Calculated properties

## tetragonal intermetallic LaSn2Bi (P4/mmm)
r2SCAN+rVV10 results
5p orbital population per Sn atom (occupied states): 2.4
occupied Sn 5p band center relative to the Fermi level: -2.66 eV
6s orbital population per Bi atom (occupied states): 1.7
occupied Bi 6s band center relative to the Fermi level: -11.05 eV
6p orbital population per Bi atom (occupied states): 3.1
occupied Bi 6p band center relative to the Fermi level: -2.84 eV

## hexagonal titanium rhenium silicide TiReSi (P-62m)
r2SCAN+DMFT at 600 K with a fixed double counting results
proportion of states on the magnetic ions at the poorer edge of the DMFT band gap, defined as 0 if the gap is absent or set by a broad band: 0.00 %

## monoclinic Rb2UBr4Cl2 (C2/m)
r2SCAN+U results
EFG V_zz (Rb): -1.28 ×10²¹ V/m²
η_Q(Rb): 0.11
abs(C_Q) for Rb: 4.14 MHz
highest nuclear quadrupole resonance frequency of rubidium: 2.07 MHz
EFG V_zz (Br): 7.91 ×10²¹ V/m²
η_Q(Br): 0.37

## diamond cubic silicon, Pt_Si-C_i
DFT (r2SCAN) results
remark: Pt_Si–C_i can rearrange into a lower defect
complex binding energy (energy cost of separating the pair) for Pt_Si^{•} + C_i^{×} ⇌ (Pt_Si-C_i)^{•}: 1.37 eV
complex binding energy (energy cost of separating the pair) for Pt_Si′ + C_i^{×} ⇌ (Pt_Si-C_i)′: 1.60 eV

## rhombohedral cobalt hexafluorozirconate (R-3m)
r2SCAN+U results
remark: has imaginary modes
maximum imaginary frequency in the phonon spectrum (given as negative): -28 cm⁻¹
maximum phonon frequency: 660 cm⁻¹

## LiAsSe2 (Cc)
DFT (r2SCAN) results
frequency of the most intense IR-active phonon: 175 cm⁻¹
integrated intensity of the strongest infrared absorption band: 229 km/mol
ΣI_IR: 1150 km/mol
maximum polar LO phonon wavenumber: 300 cm⁻¹

## orthorhombic intermetallic Hf4Zr3In (Immm)
DFT (r2SCAN) results
resistivity–mean free path product along the worst axis: 25.5 ×10⁻¹⁶ Ω m²

## MgZn3O4 (Cm), (10-1) surface
DFT (r2SCAN) results
E_surf: 1.22 J/m2

## PtCu7 (Fm-3m)
DFT (r2SCAN) results
ε_2 at 3 eV excluding the intraband (Drude) term: 7.6
ε_2 at 5 eV excluding the intraband (Drude) term: 4.9

## HgAl2Te4 (I-4), holes
r2SCAN+SOC results
Seebeck coefficient at 900 K and a carrier concentration of 1e+18 cm⁻³: 667 uV/K
Seebeck coefficient at 900 K and a carrier concentration of 1e+19 cm⁻³: 472 uV/K
Seebeck coefficient at 900 K and a carrier concentration of 1e+20 cm⁻³: 285 uV/K
Seebeck coefficient at 900 K and a carrier concentration of 1e+21 cm⁻³: 126 uV/K

## orthorhombic silver palladium indium antimonide Ag3Pd3InSb (Imm2), biaxially strained by -2.4% in the (010) plane
rev-vdW-DF2 results
DOS near E_F (about ±0.2 eV): 0.382 states/eV per atom

## orthorhombic barium fluoride BaF3 (Pmmn)
DFT (r2SCAN) results
average partial charge on barium by Bader partitioning: 1.74 e
average partial charge on fluorine by Bader partitioning: -0.58 e

## hexagonal intermetallic U2OsAl3 (P63/mmc)
DFT (r2SCAN) results
stiffness coefficient c11: 184 GPa
stiffness coefficient c12: 63.0 GPa
stiffness coefficient c13: 71.8 GPa
stiffness coefficient c33: 230 GPa
stiffness coefficient c44: 85.9 GPa

## tetragonal ThFeAsN (P4/nmm)
DFT (r2SCAN) results
magnetization M: 0.00 μ_B/atom

## TiAuGa (Immm)
DFT (r2SCAN) results
magnitude of m_s(Ti) with SOC: 0.81 Bohr magnetons

## CuAu-ordered copper indium sulfide, biaxially strained by +0.5% in the (001) plane
r2SCAN+D3(BJ) results
mean atomic volume: 21.0 Å3/atom
measured: unstrained CuInS2 (I-42d): volume 21.22 Å³/atom (diffraction)